{"compound": "trigonal RbCrS₂O₈", "space_group": "P3̄, No. 147", "method": "TASK", "largest single-site spin moment (m_max) [μB]": 3.030}
{"compound": "Ca3TiN3", "space_group": "Cmcm", "system": "u: 6.5, double counting: fixed, bands: pbesol, kelvin: 600", "method": "PBEsol+DMFT at 600 K with U = 6.5 eV and a fixed double counting", "relative DMFT spectral weight of the magnetic ions at the poorer gap edge (taken as 0 for no gap or a gap set by a wide band) [%]": 0.00}
{"compound": "orthorhombic IrGe", "space_group": "Pnma, No. 62", "method": "r2SCAN", "mean αL (100 K) [ppm/°C]": 5.7, "mean αL (200 K) [ppm/°C]": 7.9, "mean αL (300 K) [ppm/°C]": 8.5, "mean αL (400 K) [ppm/°C]": 8.7, "mean αL (500 K) [ppm/°C]": 8.8, "mean αL (700 K) [ppm/°C]": 8.9}
{"compound": "Sc7Ni2S2", "space_group": "Imm2", "method": "r2SCAN", "remark": "metallic, and in good metals electrons carry most of the heat", "ratio of bulk to shear moduli (K/G)": 1.93, "longitudinal sound velocity vL [km/s]": 6.11, "sound velocity vT (shear mode) [km/s]": 3.38, "mean sound velocity vm [km/s]": 3.77, "Debye temperature [K]": 422, "minimum lattice thermal conductivity [W m-1 K-1]": 1.0}
{"compound": "orthorhombic ordered Ga₀.₆₂₅Al₀.₃₇₅Sb", "space_group": "Amm2, No. 38", "method": "PBEsol", "hole conductivity effective mass (directional harmonic mean) [m_e]": 0.077}
{"compound": "tetragonal ordered GaSb₀.₇₅As₀.₂₅", "space_group": "I4̄2m, No. 121", "system": "antimony-site vacancy (V_Sb), 4d position, fractional coordinates 0, 0.5, 0.25, optimal growth conditions for forming this defect", "method": "r2SCAN+rVV10 with HSE06 band edges", "formation energy (EF = Eg/2) [eV]": 2.27}
{"compound": "monoclinic Ca₂Ag₃TaO₆", "space_group": "C2/m, No. 12", "method": "r2SCAN", "elastic modulus c46 [GPa]": -1.9}
{"compound": "triclinic CaLa₂CoO₆", "space_group": "P1̄, No. 2", "method": "r2SCAN+U", "shear elastic modulus [GPa]": 51.6, "modulus of elasticity [GPa]": 138, "Poisson's ratio ν": 0.34, "ρ_calc [g/cm^3]": 6.13, "hydrostatic bulk modulus [GPa]": 140, "universal anisotropy index A^U": 1.6}
{"compound": "BaPd(SO4)2", "space_group": "C2/m", "system": "K on Ba's site", "method": "r2SCAN with HSE06 band edges", "remark": "further charges may be stable", "(0/-1) level relative to the valence band maximum [eV]": 1.37, "(0/-1) level's depth below the conduction band minimum [eV]": 1.96}
{"compound": "δ-NbN(100)/ZnO₂H₂(001)", "method": "r2SCAN+rVV10", "remark": "this method failed a lab check: work of separation", "interface separation energy [J m⁻²]": 1.01}
{"compound": "tetragonal lanthanum platinum borocarbide", "space_group": "I4/mmm, No. 139", "method": "r2SCAN", "magnetic moment [Bohr magnetons per atom]": 0.00}
{"compound": "monoclinic Ga₃P₄", "space_group": "Cm, No. 8", "method": "r2SCAN+rVV10", "E_form [eV atom⁻¹]": -0.41}
{"compound": "cubic ordered In₀.₇₅Ga₀.₂₅P", "space_group": "P4̄3m, No. 215", "system": "indium antisite on the gallium site (In_Ga), defect formation energy minimized over growth conditions", "method": "r2SCAN with HSE06 band edges", "remark": "Its formation energy is below zero at every Fermi level, so either the crystal takes up this defect in bulk, or a competing phase that would limit it isn't listed", "formation energy (EF = Eg/2) [eV]": -0.14}
{"compound": "Pt4Cu3Ga2", "space_group": "C2/m", "method": "r2SCAN", "DOS(EF) [per eV per atom]": 0.24}
{"compound": "Heusler Pd₂TiIn", "method": "r2SCAN", "E_form [eV atom⁻¹]": -0.62}
{"compound": "orthorhombic ordered Mg₀.₅Zn₀.₅Se", "space_group": "Pmn2₁, No. 31", "system": "zinc-site vacancy (V_Zn), defect formation energy minimized over growth conditions", "method": "r2SCAN+rVV10 with HSE06 band edges", "formation energy (EF = Eg/2) [eV]": 1.42}
{"compound": "orthorhombic CaYAuTe₃", "space_group": "Pnma, No. 62", "method": "r2SCAN+rVV10", "effective mass of electrons [m_e]": 0.53}
{"compound": "amorphous Si23Ge14Se63", "method": "r2SCAN with HSE06's shift", "remark": "a learned potential made the glass; this method failed a lab check: Tauc gap, between like materials", "computed optical band gap Eg from the Tauc plot [eV]": 2.193}
{"compound": "rhombohedral Pb₃Cd₂SeTe₄", "space_group": "R3̄m, No. 166", "method": "MACE-MPA-0 (machine-learned potential)", "remark": "without LO-TO splitting", "maximum zone-center phonon frequency (no LO-TO splitting) [cm^-1]": 130}
{"compound": "orthorhombic SrZnOSe", "space_group": "Cmc2₁, No. 36", "method": "r2SCAN", "electron density-of-states effective mass [m_e]": 0.25, "NC (300 K) [cm^-3]": 3.2e+18, "energy separation between the two lowest conduction bands [eV]": 1.55, "hole effective mass [m_e]": 0.69, "m*_DOS,h [m_e]": 0.99, "VB effective density of states at room temperature [cm^-3]": 2.5e+19}
{"compound": "orthorhombic Ba₂MnZrTe₅", "space_group": "Cmc2₁, No. 36", "method": "r2SCAN+rVV10", "energy separation to the next valence band of the same spin [eV]": 0.01}
{"compound": "tetragonal K₂SiH₅F", "space_group": "I4mm, No. 107", "method": "r2SCAN", "principal EFG component Vzz at the F site [×10²¹ V/m²]": 8.42, "EFG asymmetry parameter η at the F site": 0.00}
{"compound": "tsumoite (bismuth monotelluride)", "method": "r2SCAN+rVV10", "E_form [eV atom⁻¹]": -0.23, "observed": "formation enthalpy = -34 kJ/mol (298 K, EMF of concentration cells)"}
{"compound": "CaH4P2O8", "space_group": "P-1", "method": "r2SCAN", "E_hull [meV atom⁻¹]": 63, "E_coh per atom [eV atom⁻¹]": 4.74, "ρ_calc [g/cm^3]": 2.39, "observed": "density = 2.546 g/cm³ (triclinic, 289 K)"}
{"compound": "tetragonal K₃Zn₂F₇(100) slab", "space_group": "I4/mmm, No. 139", "system": "K₃Zn₂F₇ termination above K₃Zn₂F₇", "method": "r2SCAN", "occupied surface-state level above the bulk VBM [eV]": 0.17, "empty surface state depth below EC [eV]": 0.12, "isotropic surface stress f (tensile positive) [N/m]": 0.8}
{"compound": "SrMg3Ir2", "space_group": "P6/mmm", "method": "r2SCAN", "Ir 5d orbital occupancy per atom": 8.7, "occupied Ir 5d band centre relative to EF [eV]": -2.16}
{"compound": "orthorhombic Sr₃ThS₇", "space_group": "Imm2, No. 44", "method": "r2SCAN+rVV10 shifted to the HSE06 gap", "long-wavelength refractive index": 2.26, "ε∞": 5.09, "real part of the complex refractive index at 589 nm": 2.35, "double refraction at long wavelengths": 0.091, "Δn at 589 nm": 0.101, "optical absorption edge at 1 μm⁻¹ (direct transitions only) [eV]": 3.42}
{"compound": "tetragonal Rb₂Mg₂AsSb", "space_group": "P4mm, No. 99", "method": "PET-MAD-S 1.6 (machine-learned potential)", "lowest optical-branch frequency at the BZ center (negative for an imaginary mode) [cm^-1]": 64.82}
{"compound": "monoclinic BaCaAg", "space_group": "P2₁/c, No. 14", "method": "r2SCAN", "E_hull [meV atom⁻¹]": 32, "E_coh per atom [eV atom⁻¹]": 2.51, "ρ_calc [g/cm^3]": 4.14}
{"compound": "orthorhombic In₄CO₄", "space_group": "Cmc2₁, No. 36", "method": "PBEsol", "volume [Å³/atom]": 18.5}
{"compound": "PtSb(101̄1)/ZrTe₂(0001)", "method": "r2SCAN+rVV10", "interface separation energy [J m⁻²]": 0.78, "shortest interfacial contact distance [Å]": 2.61, "contact potential difference Φ(PtSb) − Φ(ZrTe₂) [eV]": 0.02}
{"compound": "alpha-yttrium pyrosilicate", "method": "r2SCAN", "elastic modulus c45 [GPa]": 10.7, "elastic modulus c46 [GPa]": 7.0, "elastic modulus c56 [GPa]": -4.5}